First-principles data

DFT (r2SCAN) gives rhombohedral YSc$_2$Mg$_9$ in R$\bar{3}$m an Y 4d projected DOS at the Fermi level (states/eV per Y atom) of 1.49 and a Sc 3d projected DOS at the Fermi level (states/eV per Sc atom) of 2.12.

r2SCAN+rVV10 gives brannerite-type CdV$_2$O$_6$ a mean atomic volume of 11.7 A^3/atom. As measured, it has a volume of 12.01 Å³/atom (diffraction).

DFT (r2SCAN) predicts that monoclinic IrSiS in P2$_1$/c has a Si rms vibrational amplitude per axis at 0 K of 4.2 pm, a Si rms vibrational amplitude per axis at 300 K of 6.0 pm, a S rms vibrational amplitude per axis at 0 K of 4.3 pm, a S rms vibrational amplitude per axis at 300 K of 6.1 pm, an Ir rms vibrational amplitude per axis at 0 K of 2.6 pm and an Ir rms vibrational amplitude per axis at 300 K of 5.1 pm.

r2SCAN+D3(BJ) predicts that tetragonal CHN (remark: without LO-TO splitting) has an ω$_{max}$(Γ) of 3204 cm-1.